Laboratory data

Measurements on Sr3LiRuO6 (R-3c, hexagonal axes, 66 atoms per cell, diffraction) yield a cell volume V of 891 Å³.

By experiment, one obtains for Sb2Os (Pnnm, 6 atoms per cell, 298 K, diffraction) a cell volume V of 127 Å³.

Measurements on C14H19NO5 (P1, Z = 1, 296 K, diffraction) yield a cell volume V of 372 Å³.

Measurements on GdCu2Ge2 (CeAl2Ga2 type, I4/mmm, 10 atoms per cell) yield a cell volume V of 169 Å³.